Computed values

Calculations on Al₄Zn₃Ba₂Si (P4̄m2, #115) with r2SCAN yield a Drude plasma frequency of 3.66 eV, a vF,rms of 6.02 ×10⁵ m/s, a ρ0 × λ of 24.3 ×10⁻¹⁶ Ω m², a smallest intraband plasma frequency of 2.46 eV, a maximum plasma frequency of 4.13 eV and a ρλ along the most favorable axis of 19.7 ×10⁻¹⁶ Ω m².
With r²SCAN+U, we obtain for MnCoTeO₆ (P4₂nm, #102) a me* (∥ ab) of 0.43 m_0 and an electron effective mass along the c axis of 2.2 m_0.
With PBEsol, we obtain for Al₂SrH₂ (P3̄m1, #164) (using the SrGa₂H₂ cell parameters) an average nearest-neighbour interatomic distance of 1.885 angstrom and an average distance from the Al site to the atoms in its nearest-neighbour shell of 1.720 angstrom.
Calculations on Li5Ni4CoO10 (C2/m) with HSE06 yield a max abs(m) in Ni atomic spheres of 0.91 Bohr magnetons and a max abs(m) in O atomic spheres of 0.22 Bohr magnetons.
With r2SCAN, we obtain for filled skutterudite Ru₄CaAs₁₂ a CIELAB lightness L* of 74, a CIE a* of -4, a b* of 0.00 and a CIELAB chroma C* of 4.
Calculations on Na2SbF5 (P212121) with r2SCAN yield a Froehlich coupling parameter of the electron polaron of 8.22 and an average longitudinal optical (LO) phonon energy of 40 meV.
With r2SCAN, we obtain for ZrSc₂MgN₄ (I4̄2m, #121) an E_f of -1.64 eV per atom.
With r²SCAN+rVV10, we obtain for CsHgAuSe2 (Cmme) a ΔE_hull of 1 meV atom⁻¹, a cohesive energy of 2.79 eV per atom, a mass density of 7.47 g/cc and an E_form (SOC) of -0.637 eV per atom.
Calculations on CaAsH (P21/m) with PBEsol+SOC yield an E_f of -0.71 eV per atom.
With HSE06, we obtain for BiOsBa₂O₆ (R3̄, #148) (1.5 GPa) (remark: not the ground state) a lowest zone-center optical phonon frequency (negative if imaginary) of 34.79 1/cm.
Calculations on CuPtAl2 (Cmmm) with WC (remark: doubtful) yield a Fermi-surface average of vF of 10.45 10⁵ m/s.
Calculations on a dilute Sr solute in NiPt3Si4 (P21/m) with r2SCAN (remark: it replaces Si) yield a ΔH_sol at saturation of 3.32 eV and a solute-induced volume change of 16.1 Å³ per solute atom.
With r²SCAN+rVV10, we obtain for Sb₂AsSe (Cm, #8) an electron occupation of the 5s subshell per antimony atom of 1.8, an antimony 5s band centre (filled states only, Fermi level at zero) of -9.15 eV, an electron occupation of the 5p subshell per antimony atom of 2.8, an antimony 5p band centre (filled states only, Fermi level at zero) of -3.80 eV, an electron occupation of the 4s subshell per arsenic atom of 1.8 and an arsenic 4s band centre (filled states only, Fermi level at zero) of -11.00 eV.
Calculations on PtRh₂LaB (P4/mmm, #123) (using the YRh₂PtB cell parameters) with PET-OMat-S (machine-learned potential) yield a lowest zone-center optical phonon frequency (negative if imaginary) of 74.09 1/cm.
Calculations on IrAlSr₂O₆ (Fm3̄m, #225) with r2SCAN yield a fractional change in magnetic moment per fractional change in volume of 0.49 and a bulk modulus (K) of 189 GPa.
Calculations on interstitial H in Cd2ZnSe3 (Imm2) (in the growth that favours it most) with r²SCAN+rVV10 with HSE06 band edges yield a defect formation energy at mid-gap of 1.53 eV.
With r2SCAN, we obtain for VMnCoGa (P-43m) a fractional change in magnetic moment per fractional change in volume of 3.80 and a bulk modulus (K) of 92.6 GPa.
Calculations on Mg6SeTe5 (R3) (+3% biaxial strain in the (10-10) plane) with PBE0 yield a calculated minimum direct energy gap of 3.451 eV, an E_strain of 11.02 meV atom⁻¹ and an average in-plane normal stress (+ tensile, − compressive) of 1.840 GPa.
With r2SCAN, we obtain for Tc₂Ba₃O₉ (R3̄m, #166) a mean atomic spin moment of technetium including its induced spin density of 1 Bohr magnetons.
With HSE06, we obtain for GaAu₂TiLa (I4̄m2, #119) (remark: without LO-TO splitting) a highest Γ-point phonon frequency of 207 1/cm.
With r²SCAN+U, we obtain for RbCr3O8 (C2/m) an electron effective mass along the b axis of 2.4 m_0, an electron effective mass at 7° from the a axis of 7.9 m_0 and an electron effective mass at 7° from c* of 28 m_0.
Calculations on amorphous Si40Hf34Al26 oxide with r²SCAN with HSE06's shift (remark: a learned potential made the glass) yield a calculated Eg (Tauc) of 6.110 eV and an index of refraction at 633 nm of 1.725.
With r2SCAN, we obtain for RbS₂AtO₈ (C2/m, #12) a ΔE_hull of 0.0 meV atom⁻¹, a mass density of 3.77 g/cc and an E_form (SOC) of -1.366 eV per atom.
Calculations on orthorhombic CaTiO3 (Pnma) with r²SCAN+rVV10 yield a modulus of rigidity of 114 GPa and an elastic modulus of 287 GPa. When CaTiO3 (Pnma) is measured, the shear modulus is 106 GPa (ultrasonic interferometry).
With r2SCAN, we obtain for Mg6Ag5Zn (P2/m) an unscreened plasma energy of the conduction electrons of 7.68 eV, a minimum unscreened plasma energy over polarizations of 7.49 eV, a position of the lowest plasmon resonance of 8.67 eV, a plasmonic figure of merit −ε′/ε″ at 633 nm of 1.0, a solar absorptance at zero transmittance of 18 % and a daylight transmittance of a 10 nm film of 19 %.
With r²SCAN+rVV10, we obtain for ordered Sr₀.₂₅Ca₀.₇₅Te (Cmmm, #65) a ΔE_hull of 9 meV atom⁻¹, a cohesive energy of 4.27 eV per atom, a mass density of 4.49 g/cc and an E_form (SOC) of -1.937 eV per atom.
Calculations on hole carriers in Sn₂P₂S₆ (R3̄, #148) with HSE06 + SOC yield a S at carrier concentration 1e+18 cm⁻³ and T = 600 K of 695 uV/K, a S at carrier concentration 1e+19 cm⁻³ and T = 600 K of 497 uV/K, a S at carrier concentration 1e+20 cm⁻³ and T = 600 K of 300 uV/K and a S at carrier concentration 1e+21 cm⁻³ and T = 600 K of 116 uV/K.
Calculations on ZrTlLiBr₆ (P3̄1c, #163) with r²SCAN+rVV10 yield an E_f of -1.48 eV per atom.
Calculations on La2NiAl10 (I4/mmm) with r2SCAN yield an imaginary dielectric function ε2 (interband only) at 3 eV of 21 and an imaginary dielectric function ε2 (interband only) at 5 eV of 6.7.
With r2SCAN, we obtain for ZnAu₂SrSi (I4̄m2, #119) a partial DOS of Sr 4d states at EF per eV and Sr atom of 0.44, a partial DOS of Au 5d states at EF per eV and Au atom of 0.075, a partial DOS of Zn 3d states at EF per eV and Zn atom of 0.007 and a partial DOS of Si 3p states at EF per eV and Si atom of 0.48.
With r²SCAN+rVV10 with HSE06 band edges, we obtain for R-3m RbHoS2(10-14) on P21/c La2SiO5(010) (remark: 4f levels left out) a valence band offset of the film with respect to the substrate of 1.97 eV and a conduction band offset of the film with respect to the substrate of -1.11 eV.
With r²SCAN+rVV10, we obtain for ordered ZrGe₀.₅Si₀.₅Te (P4̄m2, #115) a Vzz at the Zr nucleus of 2.26 ×10²¹ V/m², an EFG asymmetry parameter η at the Zr site of 0.36, a size of the Zr NMR quadrupolar coupling CQ of 9.61 MHz, a highest Zr NQR frequency of 2.82 MHz, a Vzz at the Ge nucleus of -15.4 ×10²¹ V/m² and an EFG asymmetry parameter η at the Ge site of 0.00.